Computed values

1. Co2P2O7 (space group P21/c), at 300 K: r²SCAN+U κ-weighted median phonon speed 3.0 km/s
2. Mn2Ni3Pt3 (001) surface (space group Pmmm), terminated by MnPt over 2 Ni and, on the other side, terminated by NiPt over MnPt: r2SCAN meta-GGA surface energy γ̄ (mean of top and bottom surfaces) 2.16 J/m², directionally averaged mean tensile surface stress f 2.1 N/m
3. Ca2Pt3O8 (space group C2/m): r2SCAN meta-GGA formation energy -1.52 eV per atom
4. Pt3AuB (space group C2/m): r2SCAN meta-GGA Pt 5d electron count per atom (filled states) 8.9, DOS-weighted average of E − EF over occupied Pt 5d states -3.55 eV, Au 5d electron count per atom (filled states) 9.7, DOS-weighted average of E − EF over occupied Au 5d states -3.96 eV, B 2p electron count per atom (filled states) 2.4, DOS-weighted average of E − EF over occupied B 2p states -5.56 eV
5. LaMg(100) with a FeSn(10-10) overlayer: r²SCAN+rVV10 interfacial work of separation 2.19 J/m², minimum distance across the interface d_min 2.85 Å, work function difference (film minus the substrate) 1.79 eV
6. V2WFe (space group P4/mmm): r2SCAN meta-GGA calculated energy band gap 0.00 eV
7. Sc4GeAsSe2 (space group P2/m): r2SCAN meta-GGA electric field gradient (EFG) Vzz at arsenic nuclei 0.39 ×10²¹ V/m², (Vxx − Vyy)/Vzz at the As site 0.45, absolute value of the nuclear quadrupole coupling constant of arsenic 2.91 MHz, highest-frequency As NQR line 1.50 MHz
8. Na5AlS4 (space group P21/m): r²SCAN shifted to the HSE06 gap threshold energy for direct absorption of 1 per micrometer 3.92 eV, calculated optical absorption onset relative to Eg 0.09 eV, threshold energy for direct absorption of 10 per micrometer 4.84 eV, optical absorption coefficient for vertical transitions at a wavelength of 589 nm 0.00 per μm, limiting efficiency of a 0.5-micrometre-thick solar cell based on the direct absorption spectrum 0.1 %
9. AuZn5 (space group P-62m), -0.5% biaxial strain in the (0001) plane: MACE-MPA-0 (machine-learned potential) (remark: without LO-TO splitting) highest phonon wavenumber at q = 0 (without LO–TO splitting) 158 1/cm
10. LiTl2YCl6 (space group P21/c): r²SCAN+rVV10 calculated smallest direct gap including spin–orbit coupling (SOC) 4.41 eV
11. Mg6ZnMnO8 (space group P4/mmm), temperature: 600 K: r²SCAN+U upper cut-off frequency enclosing 50% of the integrated spectral thermal conductivity κ(ω) for 100 nm grains 126 1/cm, upper cut-off frequency enclosing 90% of the integrated spectral thermal conductivity κ(ω) for 100 nm grains 373 1/cm
12. AgSnSe2 (space group R-3m): r2SCAN meta-GGA (remark: metallic, and in good metals electrons carry most of the heat) Pugh ratio (K/G) 2.41, speed of longitudinal sound waves 3.88 km/s, transverse sound velocity 2.01 km/s, mean sound velocity vm 2.25 km/s, TD 235 K, minimum lattice thermal conductivity κ_min 0.54 W m-1 K-1
13. Ca6GeO8 (space group Fm-3m): r²SCAN with spin–orbit coupling hole-band spin splitting 0.00 meV, linear spin-splitting coefficient for holes 0.00 eV Å, conduction-electron spin splitting 0.00 meV, linear spin-splitting coefficient of the conduction band 0.00 eV Å
14. C12H10AgN3O5 (space group C2): r²SCAN+rVV10 Bader volume averaged over Ag sites 21.1 Å^3, Bader volume averaged over C sites 9.4 Å^3, Bader volume averaged over O sites 16.8 Å^3, Bader volume averaged over N sites 10.0 Å^3, Bader volume averaged over H sites 5.8 Å^3
15. CV2 (space group P-3m1), biaxial ε∥ = -1%, (11-20) plane: PET-OMAD-S (machine-learned potential) mean atomic volume 10.4 Å³/atom; vs measured: unstrained CV2 (Pbcn): volume = 10.99 Å³/atom (diffraction)
16. cubic sodium tetraselenophosphate: r2SCAN meta-GGA stiffness coefficient c11 40.8 GPa, stiffness coefficient c12 14.6 GPa, stiffness coefficient c44 3.7 GPa